In<sub>2</sub>SrN<sub>2</sub> (P6<sub>3</sub>/mmc, No. 194), valence-band holes; HSE06 + SOC; Seebeck coefficient at 900 K and a carrier concentration of 1e+18 cm⁻³ 614 μV/K; Seebeck coefficient at 900 K and a carrier concentration of 1e+19 cm⁻³ 421 μV/K; Seebeck coefficient at 900 K and a carrier concentration of 1e+20 cm⁻³ 228 μV/K
Ga<sub>2</sub>SbP (P-4m2, No. 115), CB electrons; r²SCAN + SOC (remark: The undoped crystal's own electrons and holes change the coefficient by 10 μV/K or more up to 10¹⁸ per cm³ at 600 K and up to 10¹⁹ at 900 K, and the second set's often at heavier doping and lower temperature too. Those values hang on the gap, and on giving electrons and holes the same relaxation time. r2SCAN usually makes a gap too narrow. HSE06 gives these bands a gap of 0.68 eV); maximum S²σ/τ at 300 K 6.3 ×10¹⁰ W/(m K² s); maximum S²σ/τ at 600 K 28 ×10¹⁰ W/(m K² s); maximum S²σ/τ at 900 K 63 ×10¹⁰ W/(m K² s)
GaZn<sub>2</sub>Ca<sub>2</sub> (Immm, No. 71); DFT-r2SCAN; worst-axis ρ<sub>0λ</sub> 20.0 ×10⁻¹⁶ Ω m²
B2 CaO; r²SCAN+rVV10; average volume per atom 12.1 Å^3/atom [experiment: CaO (Fm-3m): volume 13.94 Å³/atom (298 K, diffraction)]
Mn<sub>12</sub>P<sub>7</sub> (P-6, No. 174); DFT-r2SCAN; mean Bader charge on manganese atoms 0.64 e; mean Bader charge on phosphorus atoms -1.09 e
HfNiP (P-6m2); DFT-r2SCAN; minimum nickel–phosphorus bond distance d<sub>min</sub> 2.15 Å; minimum hafnium–nickel bond distance d<sub>min</sub> 2.80 Å
Ga<sub>2</sub>Ti<sub>3</sub>O (P4<sub>1</sub>32, No. 213); DFT-r2SCAN; modulus of elasticity in shear 106 GPa; elastic modulus 261 GPa; Poisson's coefficient ν 0.23; crystallographic density D<sub>x</sub> 6.25 g/cm³; bulk modulus (K) 164 GPa; Ranganathan–Ostoja-Starzewski anisotropy index 0.01
HgRb<sub>2</sub>Te (Fm-3m, No. 225); DFT-r2SCAN; E<sub>form</sub> -0.91 eV/atom
Au<sub>3</sub>K<sub>3</sub>Sb<sub>2</sub> (R-3m, No. 166), Sr<sub>Au</sub>, at the chemical potential limit most favorable to the defect; r²SCAN+rVV10 with HSE06 band edges (remark: further charges may be stable); energy of defect formation with the Fermi level at the gap centre 1.92 eV
Pt4Cu3 (R3); DFT-HSE06; calculated E<sub>g</sub> 0.00 eV
chalcopyrite-type ZnSnSb<sub>2</sub>(110)/B3 AlSb(110) junction; r²SCAN+rVV10 with dielectric-dependent hybrid r²SCAN band edges (remark: not checked against measurements); band offset VBM(film) − VBM(substrate) 0.57 eV; band offset CBM(film) − CBM(substrate) -0.78 eV
Al<sub>2</sub>Ca<sub>3</sub>Ge<sub>2</sub> (Immm, No. 71); DFT-r2SCAN; crystallographic density D<sub>x</sub> 3.06 g/cm³; energy relative to competing phases -12 meV/atom; cohesive energy 3.64 eV/atom; N(E<sub>F</sub>) 0.24 per eV per atom
Ge2SnS2Te (P3m1); PET-MAD-S 1.6 (machine-learned potential); average volume per atom 25.2 Å^3/atom
InSeF (C2/m, No. 12); HSE06+D3(BJ) (remark: doubtful: it includes the strain energy of another functional's geometry); E<sub>form</sub> -1.48 eV/atom
GaZnAu<sub>2</sub>In (P3m1, No. 156); RPA@r²SCAN (remark: doubtful: it includes the strain energy of another functional's geometry); E<sub>form</sub> -0.14 eV/atom
Pt<sub>8</sub>Rh<sub>2</sub>Cr (C2/m, No. 12); DFT-r2SCAN; modulus of elasticity in shear 96.3 GPa; elastic modulus 256 GPa; Poisson's coefficient ν 0.33; crystallographic density D<sub>x</sub> 18.4 g/cm³; bulk modulus (K) 245 GPa; Ranganathan–Ostoja-Starzewski anisotropy index 0.35
Ni<sub>3</sub>Fe<sub>4</sub> (I4/mmm, No. 139), -3.6% axial strain in the [001] direction; PET-OMat-S (machine-learned potential); ΔE vs. the undeformed cell 7.298 meV/atom; uniaxial stress σ (positive in tension) -5.143 GPa
AlMnHf (Imma, No. 74), j: 0.65, double counting: fixed, bands: r2scan, kelvin: 600; r²SCAN+DMFT at 600 K with J = 0.65 eV and a fixed double counting; share of the density of states projected onto magnetic ions at the poorer gap edge in dynamical mean-field theory (0 if there is no gap or a wide band sets it) 0.00 %
ZrNa<sub>2</sub>Se<sub>2</sub>S (C2/m, No. 12); DFT-r2SCAN; CBM effective mass 0.73 m_e
Ni<sub>2</sub>CaO<sub>4</sub> (Pbcm, No. 57); r²SCAN+U; 11 component of the elastic stiffness tensor in Voigt notation 242 GPa; 12 component of the elastic stiffness tensor in Voigt notation 73.3 GPa; 13 component of the elastic stiffness tensor in Voigt notation 74.8 GPa; 22 component of the elastic stiffness tensor in Voigt notation 247 GPa; 23 component of the elastic stiffness tensor in Voigt notation 125 GPa; 33 component of the elastic stiffness tensor in Voigt notation 304 GPa
RbAgSe (P4/nmm); r²SCANh; calculated E<sub>g</sub> (direct) 1.498 eV
YNaCs<sub>2</sub>I<sub>6</sub> (Fm-3m, No. 225); r²SCAN+rVV10; electron effective mass m<sub>n</sub>* (density of states) 4.2 m_e; conduction band effective density of states N<sub>c</sub> at 300 K 2.2e+20 cm⁻³; energy separation to the next conduction band 0.00 eV; effective hole mass 1.3 m_e; density of states effective mass of holes 5.2 m_e; 300 K effective density of valence-band states N<sub>V</sub> 3e+20 cm⁻³
Cs3AlS3 (P21/c); r²SCAN+rVV10; calculated E<sub>g</sub> 3.52 eV
HgBeTe2 (Cm); GW (G0W0@r²SCAN); calculated minimum direct band gap 1.72 eV; Z<sub>VBM</sub> 0.78; Z factor at the conduction band edge 0.79; calculated E<sub>g</sub> (with SOC) 1.53 eV; calculated spin-orbit-corrected direct band-gap energy 1.53 eV
Mg2ZrSn (P4/mmm); DFT-r2SCAN; modulus of elasticity in shear 52.9 GPa; elastic modulus 128 GPa; Poisson's coefficient ν 0.21; crystallographic density D<sub>x</sub> 5.06 g/cm³; bulk modulus (K) 73.2 GPa; Ranganathan–Ostoja-Starzewski anisotropy index 0.17
amorphous Fe<sub>51</sub>B<sub>20</sub>Ni<sub>18</sub>Nb<sub>11</sub>; DFT-r2SCAN (remark: a learned potential made the glass); dens. 7.722 g/cm³; mean coordination 12.1; mean bond length 2.509 Å; energy of formation -0.0129 eV/atom
TlClO<sub>3</sub> (R3m, No. 160); DFT-r2SCAN; maximum longitudinal piezoelectric coefficient e<sub>33</sub>* 0.57 C/m²; longitudinal piezoelectric d constant maximised over direction 38.5 pC/N; highest shear-mode piezoelectric charge coefficient 34.1 pC/N; unsigned hydrostatic piezo coefficient d<sub>h</sub> 20.2 pC/N; max. longitudinal piezo voltage constant g 330 mV m/N; (k_t²)_max 12.6 %
hexagonal DyCo₄B (#191); DFT-r2SCAN; Dy 5d projected DOS at the Fermi level (states/eV per Dy atom) 0.28; Co 3d projected DOS at the Fermi level (states/eV per Co atom) 0.62; B 2p projected DOS at the Fermi level (states/eV per B atom) 0.23
Pb<sub>2</sub>AuNi (P-3m1, No. 164), biaxially strained by -2.4% in the (10-10) plane; DFT-r2SCAN (remark: doubtful); ΔE vs. the undeformed cell 9.769 meV/atom
Co3Cu5 (P4/mmm), double counting: fixed, bands: pbesol, kelvin: 600; PBEsol+DMFT at 600 K with a fixed double counting, paramagnetic; E<sub>g</sub> (DMFT, paramagnetic) 0.0 eV; effective mass enhancement from dynamical mean-field theory 2.15; Sommerfeld coefficient γ per formula unit from DMFT 46.4 mJ/(mol K²); largest dynamically screened local magnetic moment along a single axis in the paramagnetic phase (DMFT) 0.86 μ_B; maximum DMFT instantaneous local moment √⟨m_z²⟩ 1.62 μ_B
LiAg2NbSe4 (P-42m); r²SCAN+rVV10; modulus of elasticity in shear 8.1 GPa; elastic modulus 21.3 GPa; Poisson's coefficient ν 0.31; crystallographic density D<sub>x</sub> 4.57 g/cm³; bulk modulus (K) 17.8 GPa; Ranganathan–Ostoja-Starzewski anisotropy index 3.9
tetragonal BiOCl (P4/nmm, No. 129), V<sub>O</sub>; r²SCAN+rVV10 with HSE06 band edges (remark: further charges may be stable); (2+/0) CTL above the VBM 2.43 eV; (2+/0) CTL below the CBM 1.15 eV